DFT results

NiCu3 (space group Pm-3m); r2SCAN; root-mean-square displacement of Ni along one axis at 298 K: 0.074 Å; root-mean-square displacement of Cu along one axis at 298 K: 0.074 Å
Ru2NiAgAl6 (space group Amm2), neutral Ru vacancy (next to 9 Al, 1 Ni and 4 Ru), 30-atom cell, from the pure elements; r2SCAN+rVV10; formation energy: 2.29 eV
Ga4TiO8 (space group C2/m); r2SCAN; highest polar LO phonon frequency: 805 cm-1
VF5 (vanadium pentafluoride) (space group Pnma); r2SCAN+rVV10; V–F nearest-neighbor distance: 1.70 Å
beta-W-type Nb3In; r2SCAN; smallest niobium–niobium separation d_min: 2.65 Å; Nb–In nearest-neighbor distance: 2.97 Å
In2Al4P3Bi3 (space group P3m1); MACE-MPA-0 (machine-learned potential) (remark: doubtful: it relaxed to a cell whose proportions differ from the given one's by over 8%); lowest zone-centre optic mode frequency (negative when imaginary): 18.15 cm-1
Ta3W (space group P4/mmm), (100) facet, terminated by TaW over 2 Ta; r2SCAN; WF: 4.81 eV
LaMgAg2In2 (space group P-3m1); PET-MAD-S 1.6 (machine-learned potential); arithmetic mean of the Voigt and Reuss shear moduli: 18.57 GPa; Young's modulus E in the Hill approximation: 50.84 GPa; C11: 110.0 GPa; C12: 54.45 GPa; C13: 44.15 GPa; C33: 84.26 GPa
Rh3Bi2S2 (space group C2/m), neutral Rh vacancy, site 4g at 0 0.23 0, Rh-rich; r2SCAN; formation energy: 0.79 eV
TiCu3 (space group Pmmn), -1% uniaxial deformation along [100]; PBEsol; near-Fermi-level density of states (DOS, window half-width ≈ 0.2 eV): 0.645 states/eV per atom; strain energy: 0.945 meV per atom; axial stress under uniaxial loading (tensile positive): -2.536 GPa
ScInO3 (space group Pnma), p-type transport; HSE06+SOC; thermopower S with 1e+18 carriers/cm³ at 300 K: 578 μV/K; thermopower S with 1e+19 carriers/cm³ at 300 K: 380 μV/K; thermopower S with 1e+20 carriers/cm³ at 300 K: 194 μV/K; thermopower S with 1e+21 carriers/cm³ at 300 K: 63 μV/K
As (space group Cmce), holes; HSE06+SOC; thermopower S with 1e+18 carriers/cm³ at 600 K: 44 μV/K; thermopower S with 1e+19 carriers/cm³ at 600 K: 259 μV/K; thermopower S with 1e+20 carriers/cm³ at 600 K: 120 μV/K
PaNiSn (space group F-43m); r2SCAN; net spin moment: 0.28 μB per atom
Na2SrSe2 (space group P-3m1); HSE06; unit-cell parameter a: 4.616 Å; cell length c: 7.528 Å; ρ: 3.486 g cm⁻³; average nearest-neighbor distance: 2.929 Å; average distance from Se to its 7 nearest neighbors: 3.020 Å
SrGaAl3 (space group I4mm); r2SCAN; rigidity modulus: 37.7 GPa; Young modulus: 93.3 GPa; Poisson's ratio σ: 0.24; ρ: 3.68 g cm⁻³; inverse volume compressibility: 58.8 GPa; universal anisotropy index (5G_V/GR + KV/KR − 6): 0.06
stannite-type CZTS, (101) facet, terminated by half a layer of Zn over S; r2SCAN; direction-averaged surface stress (tensile positive): -0.4 N/m
BaCu2SnSeS3 (space group P1); r2SCAN+rVV10; phonon contribution to the Helmholtz free energy (T = 50 K): 30 meV per atom; phonon contribution to the Helmholtz free energy (T = 100 K): 24 meV per atom; phonon contribution to the Helmholtz free energy (T = 200 K): 1 meV per atom; phonon contribution to the Helmholtz free energy (T = 298 K): -32 meV per atom; phonon contribution to the Helmholtz free energy (T = 600 K): -177 meV per atom; phonon contribution to the Helmholtz free energy (T = 1000 K): -429 meV per atom
Nb4P2S21 (space group C2); r2SCAN+rVV10; enthalpy of formation: -0.66 eV per atom
KIrSi (space group P4/nmm); r2SCAN (remark: relaxed again to a c axis 13% longer than its try's); room-temperature resistivity: 31.2 μΩ-cm
Hf7B6CN2 (space group Cmmm); r2SCAN; K0: 242 GPa
LaNiAl (space group C2/m); r2SCAN; elastic stiffness C44: 50.5 GPa; elastic stiffness C55: 23.5 GPa; elastic stiffness C66: 53.3 GPa; elastic stiffness C15: 12.3 GPa; elastic stiffness C25: 8.9 GPa; elastic stiffness C35: -26.9 GPa
breithauptite (nickel antimonide); PBEsol+SOC; electrical resistivity along the a axis at 300 K: 8.2 μΩ-cm; ρc(300 K): 11 μΩ-cm
Ba2Cu3ScO6 (space group P4/mmm); r2SCAN; antiferromagnetic ordering temperature: 247 K; molecular-field ordering temperature: 411 K; ΘCW: -334 K; spin wave (SW) bandwidth WSW: 493 meV; max. magnon speed: 150 km s⁻¹; minimum spin-wave velocity: 5.8 km s⁻¹
ScHSSe (space group Cmc21), biaxially strained by +1% in the (010) plane; r2SCAN+D3(BJ); unit-cell parameter a: 3.852 Å; unit-cell parameter b: 17.65 Å; cell length c: 5.125 Å; ρ: 2.993 g cm⁻³; average nearest-neighbor distance: 2.017 Å; minimum distance from S to its nearest neighbors: 2.563 Å
MnRh4Ir (space group Cmmm); r2SCAN; N(EF): 0.95 per eV per atom
TbTe3 (terbium tritelluride) (space group Cmcm), (010) facet, terminated by 2 Te over Tb; r2SCAN+rVV10; cleavage energy Ecl: 23.4 meV/Å²; direction-averaged surface stress (tensile positive): 0.0 N/m
C10H16ClN2S4Sb (space group P-1); r2SCAN+rVV10; electron effective mass along a direction 8° from [100]: 1.3 m0; electron effective mass at 8° from the normal to the ac plane: 3.5 m0; electron effective mass at 3° from the c axis: 7.5 m0
LiUCl6 (space group C2); r2SCAN+rVV10; enthalpy of formation: -2.03 eV per atom
Li2ZnF4 (space group R-3); a hybrid's calculation of manganese's light (HSE06 ΔSCF on r2SCAN+U's structure, scaled to measurement); photon energy of Mn(II) emission: 1.94 eV
CaZrP2 (space group R-3m); GAM; near-Fermi-level density of states (DOS, window half-width ≈ 0.2 eV): 0.136 states/eV per atom
ordered InTe0.5Se0.5 (space group I41/amd); r2SCAN+rVV10; imaginary part of the interband dielectric function at 0.5 eV: 34; imaginary part of the interband dielectric function at 0.75 eV: 21; imaginary part of the interband dielectric function at 1 eV: 6.2; imaginary part of the interband dielectric function at 1.25 eV: 2.8; imaginary part of the interband dielectric function at 1.5 eV: 1.5; imaginary part of the interband dielectric function at 2 eV: 2.2
I-copper tungsten sulfide, point defect Mg(Cu), under the most favorable growth conditions for the defect; r2SCAN+rVV10 with HSE06 band edges; midgap formation energy: 2.28 eV